| Crystal | Space group | Method | B_RPA [GPa] | experiment |
|---|---|---|---|---|
| SnPdY2 | Fm-3m | the RPA on the bulk modulus (on r²SCAN's orbitals) | 87.8 | - |
| TaN | P-62m | the RPA on the bulk modulus (on r²SCAN's orbitals) | 328 | bulk modulus = 288 GPa (powder, synchrotron X-ray diffraction in a diamond anvil cell) |
| Ti2GaN | P63/mmc | the RPA on the bulk modulus (on r²SCAN's orbitals) | 169 | bulk modulus = 189 GPa (hexagonal, fit to compression data up to about 50 GPa) |
| NiSc2Si | P21/m | the RPA on the bulk modulus (on r²SCAN's orbitals) | 103.6 | - |